In4Sb3As [P-43m], neutral antimony vacancy (V_Sb), μ_Sb at the Sb-rich limit
functional: r2SCAN+rVV10
energy of formation with atoms fixed at their unrelaxed positions: 3.24 eV

Ba2InTaO6 [Fm-3m], cobalt dopant on a tantalum site (Co_Ta)
functional: r2SCAN with HSE06 band edges
ε(+/3+) − Ev: 0.66 eV
Ec − ε(+/3+): 5.22 eV
ε(0/+) − Ev: 0.97 eV
Ec − ε(0/+): 4.91 eV
ε(-/0) − Ev: 1.60 eV
Ec − ε(-/0): 4.28 eV

Ti2Au2AlIn [P-4m2]
functional: HSEsol+SOC
volume per atom: 19.0 Å³ per atom

a-Si0.51B0.25Zr0.17Ca0.07OxNy (N/(N+O) = 0.26)
functional: r2SCAN+rVV10
remark: a learned potential made the glass
volumetric mass density: 2.955 g/cc
Young's modulus E: 84.367 GPa
mean coordination of the cations: 4.117
average nearest-neighbor bond length: 1.791 Å
E_form: -2.466 eV/atom

wurtzite CdO [P63mc]
functional: PBEsol
volume per atom: 16.1 Å³ per atom
lab value: CdO (Fm-3m): volume 12.95 Å³/atom (diffraction)

La3Mg3Ir2In [P-62m]
functional: r2SCAN
principal EFG component Vzz at the La site: -9.06 ×10²¹ V/m²
absolute value of eQV_zz/h at the lanthanum nucleus: 45.1 MHz
highest La NQR frequency: 9.65 MHz
principal EFG component Vzz at the Mg site: -0.35 ×10²¹ V/m²
Mg-site field-gradient asymmetry parameter: 0.50

RbScSe2 [P-3m1]
functional: PBEsol
remark: without LO-TO splitting
highest phonon wavenumber at q = 0 (without LO–TO splitting): 276 cm^-1

Sb6O8S [R-3]
functional: SevenNet-0 (machine-learned potential)
volume per atom: 18.6 Å³ per atom

BaSrCu2Se2F2 [P4mm], p-type conduction
functional: HSE06+SOC
maximum S²σ/τ at 300 K: 8.7 ×10¹⁰ W/(m K² s)
maximum S²σ/τ at 600 K: 24 ×10¹⁰ W/(m K² s)
maximum S²σ/τ at 900 K: 37 ×10¹⁰ W/(m K² s)

ZrNb2Si2C5 [P3m1], boron dopant on a silicon site (B_Si) (site 2 of 2), 1/8 substitution
functional: r2SCAN+SOC
electronic DOS in a window of about ±0.4 eV centered on the Fermi energy: 0.226 states/eV per atom

hcp Ir [P6_3/mmc], biaxially strained by +2.4% in the (11-20) plane
functional: r2SCAN
lattice constant a: 2.769 Å
c-axis length: 4.526 Å
ρ_calc: 21.68 g/cc
mean nearest-neighbor separation: 2.688 Å
shortest bond length from Ir to its first coordination sphere: 2.688 Å
distance from Ir to its farthest first-shell neighbor: 2.775 Å
lab value: unstrained Ir (Fm-3m): density 22.4 g/cm³ (298 K, rounded value)

CsBaNpBr6 [P-31c]
functional: r2SCAN+U
average partial charge on cesium by Bader partitioning: 0.88 e
average partial charge on barium by Bader partitioning: 1.58 e
average partial charge on neptunium by Bader partitioning: 2.01 e
average partial charge on bromine by Bader partitioning: -0.75 e

Cs3Na2TiP3 [Cmce]
functional: r2SCAN+rVV10
calculated minimum direct energy gap: 1.18 eV

CaIrO3(11-20) surface [P6_322], terminated by O over 2 O
functional: r2SCAN
γ_surf: 1.06 J/m2

epsilon-Ni3N
functional: r2SCAN
ρ_calc: 8.22 g/cc
E_compound − E_competing phases: 31 meV atom⁻¹
cohesive energy (E_coh): 4.66 eV/atom
DOS(EF): 0.53 per eV per atom
lab value: Ni3N (hexagonal, P6322): density 7.66 g/cm³

SrPd2F11 [I4/mcm]
functional: r2SCAN
elastic constant C11: 84.7 GPa
elastic constant C12: 47.8 GPa
elastic constant C13: 33.4 GPa
elastic constant C33: 59.2 GPa
elastic constant C44: 23.3 GPa
elastic constant C66: 27.1 GPa

CdSnAsP [I2_12_12_1], oxygen dopant on a phosphorus site (O_P), Δμ at the growth limit of lowest defect ΔHf
functional: r2SCAN+rVV10 with HSE06 band edges
remark: further charges may be stable
ΔEf(q = +1) with the Fermi energy at the VBM: 1.35 eV
ΔEf(q = 0) with the Fermi energy at the VBM: 2.07 eV
ΔEf(q = -1) with the Fermi energy at the VBM: 2.69 eV

LaMgIn2 [P4/mmm]
functional: r2SCAN
remark: metallic, and in good metals electrons carry most of the heat
Pugh's ratio B/G: 1.35
speed of sound (longitudinal): 4.11 km/s
transverse acoustic velocity: 2.51 km/s
Debye sound velocity vD: 2.77 km/s
θ_Debye: 276 K
minimum lattice thermal conductivity κ_min: 0.57 W m⁻¹ K⁻¹

VCrPt2 [P4/mmm]
functional: r2SCAN
volume per atom: 14.3 Å³ per atom

CaSnI4 [C2/m]
functional: r2SCAN+rVV10
nearest-neighbour Ca–I distance: 3.13 Å
nearest-neighbour Sn–I distance: 3.18 Å

CdTe/Zn0.3125Cd0.5625Mg0.125Te interface (substrate: CdTe(110))
functional: HSE06+SOC
conduction band offset Ec(Zn0.3125Cd0.5625Mg0.125Te) − Ec(CdTe): 0.0744 eV
valence band offset Ev(CdTe) − Ev(Zn0.3125Cd0.5625Mg0.125Te): 0.0274 eV
calculated bandgap of CdTe: 1.27 eV
calculated bandgap of Zn0.3125Cd0.5625Mg0.125Te: 1.37 eV

m-HfO2, lanthanum-lithium pair (La_Hf–Li_i)
functional: PBE0
remark: the host may rearrange around La_Hf(+1)
Eb (La_Hf^• + Li_i^• → (La_Hf-Li_i)^••, positive = bound): 0.06 eV

AlMo4S8 [F-43m]
functional: r2SCAN and HSE06
longitudinal piezoelectric e constant maximised over direction: 0.00 C/m²
maximum longitudinal piezoelectric strain constant: 0.0 pC/N
maximum shear piezoelectric charge constant: 0.0 pC/N
hydrostatic piezoelectric strain coefficient (magnitude): 0.0 pC/N
max. longitudinal piezo voltage constant g: 0.0 mV m/N
max. thickness-mode k²: 0.0 %

Ra2ScNpO6 [Fm-3m]
functional: r2SCAN
hull distance: 0.0 meV atom⁻¹
cohesive energy (E_coh): 6.24 eV/atom
ρ_calc: 8.75 g/cc
ΔHf (incl. SOC): -3.422 eV/atom

YRuPtGe2 [I-4m2]
functional: r2SCAN
spectral reflectance R(λ) at 450 nm: 40 %
spectral reflectance R(λ) at 550 nm: 43 %
spectral reflectance R(λ) at 633 nm: 54 %
spectral reflectance R(λ) at 650 nm: 54 %

CuZn2GaTe4 [I-42m]
functional: Boltzmann equation in the hybrid HSE06
coherence (tunnelling) conductivity normalised to total κL at 300 K (HSE06 + BTE): 1.27 %
ratio of largest to smallest principal lattice thermal conductivity at 300 K from the phonon Boltzmann equation at the HSE06 level: 1.04
lowest directional lattice thermal conductivity at 300 K from the Boltzmann transport equation with HSE06: 10.51 W m⁻¹ K⁻¹
average phonon linewidth-to-frequency ratio at 300 K from the Boltzmann transport equation with HSE06: 1.10 %
average lattice thermal conductivity at 300 K (HSE06): 10.7 W m⁻¹ K⁻¹

SrAs2O6 [P-31m], arsenic vacancy (V_As)
functional: r2SCAN with HSE06 band edges
Ec − ε(0/+): 4.19 eV
ε(-/0) − Ev: 2.59 eV
Ec − ε(-/0): 3.00 eV

BaAuGe [P-6m2]
functional: HSE06
lowest Γ-point phonon frequency excluding acoustic modes (imaginary reported as negative): 69.97 cm^-1

L12 Zr3Al
functional: r2SCAN
ΔSC: 0.10 meV
λL: 63 nm
ξ: 580 nm
phonon-enhanced Sommerfeld coefficient: 9.1 mJ/(K² mol of formula units)
sum of the spin-up and spin-down DOS at the Fermi energy: 0.67 per eV per atom
plasma frequency ωp: 3.7 eV

TiPd5Ag2 [I4/mmm]
functional: r2SCAN
enthalpy of formation: -0.37 eV/atom

Li2BaSrBi2 [P-3m1]
functional: r2SCAN
effective mass of electrons: 0.37 m_0

Au(111) deposited on rhombohedral perovskite-type LaAlO3(10−10)
functional: r2SCAN+rVV10
interlayer distance at the interface: 1.93 Å